- YLa3S6 (P3m1, no. 156), (11-20) biaxial strain, ε∥ = -1.5%, ε⊥ = 0: PBEsol lowest optical phonon at the zone centre (negative if imaginary) 62.39 cm⁻¹, mean electronic relative permittivity 7.619, long-wavelength refractive index (mean over directions) 2.760
- A-lanthanum(III) oxide, -1.5% [11-20] uniaxial strain: r2SCAN lowest optical phonon at the zone centre (negative if imaginary) 101.5 cm⁻¹, mean electronic relative permittivity 4.446, long-wavelength refractive index (mean over directions) 2.109; vs measured: unstrained La2O3 (P-3m1): electronic permittivity = 4 (from refractive index squared), refractive index = 1.89 (at 2000 nm)
- Ge3SSe2 (C2/c, no. 15): PBEsol lowest optical phonon at the zone centre (negative if imaginary) -90.17 cm⁻¹
- CaLaAgS3 (P21/m): PBEsol lowest optical phonon at the zone centre (negative if imaginary) 56.76 cm⁻¹
- Mo3Ta2W (Cmm2, no. 35): HSE06 lowest optical phonon at the zone centre (negative if imaginary) 68.86 cm⁻¹
- HgZnTe2 (P-4m2), -3% biaxial strain in the (001) plane: PBEsol lowest optical phonon at the zone centre (negative if imaginary) 25.14 cm⁻¹, mean lattice thermal conductivity at 300 K 1.998 W/(m K), lattice thermal conductivity across the c axis at 300 K 2.125 W/(m K), lattice thermal conductivity along the c axis at 300 K 1.742 W/(m K), mean lattice thermal conductivity at 300 K with a single isotope of each element 2.013 W/(m K)
- Al2InN3 (P-3m1, no. 164), +3% [1-100] uniaxial strain: PBEsol lowest optical phonon at the zone centre (negative if imaginary) 148.5 cm⁻¹, mean lattice thermal conductivity at 300 K 10.44 W/(m K), lattice thermal conductivity across the c axis at 300 K 11.01 W/(m K), mean lattice thermal conductivity at 300 K with a single isotope of each element 10.45 W/(m K)
- PtHfO4 (I41md, no. 109), constrained to the GePtO4 lattice: PBEsol lowest optical phonon at the zone centre (negative if imaginary) -191.9 cm⁻¹
- Ge4SF6 (R3, no. 146), pressurized to 3 GPa: rVV10 lowest optical phonon at the zone centre (negative if imaginary) 73.55 cm⁻¹
- Ta2SrBa3O9 (P-3m1, no. 164), biaxially strained by -1.2% in the (10-10) plane: PET-OMat-S (machine-learned potential) lowest optical phonon at the zone centre (negative if imaginary) -90.17 cm⁻¹
- Ti4MoCo5 (P4/mmm): SevenNet-0 (machine-learned potential) lowest optical phonon at the zone centre (negative if imaginary) 16.54 cm⁻¹
- Co3SiAl2 (P4/mmm, no. 123): r2SCAN lowest optical phonon at the zone centre (negative if imaginary) 158.6 cm⁻¹
- SnPbTe2 (R3m, no. 160): HISS lowest optical phonon at the zone centre (negative if imaginary) 40.52 cm⁻¹
- GeAs2Te4 (R-3m, no. 166), (0001) biaxial strain, ε∥ = +2.4%, ε⊥ = 0: r²SCAN+rVV10 lowest optical phonon at the zone centre (negative if imaginary) -84.60 cm⁻¹
- double perovskite strontium aluminum tantalate, biaxially strained by +1% in the (110) plane: PBEsol lowest optical phonon at the zone centre (negative if imaginary) -53.59 cm⁻¹, mean electronic relative permittivity 4.385, long-wavelength refractive index (mean over directions) 2.094
- beta-digallium triselenide, biaxially strained by +3% in the (010) plane: r2SCAN lowest optical phonon at the zone centre (negative if imaginary) 54.97 cm⁻¹, mean electronic relative permittivity 6.860, long-wavelength refractive index (mean over directions) 2.619; vs measured: unstrained Ga2Se3 (F-43m): refractive index = 2.7 (Wemple-DiDomenico fit to the index from reflectance below the gap); unstrained Ga2Se3 (phase not stated): electronic permittivity = 8.9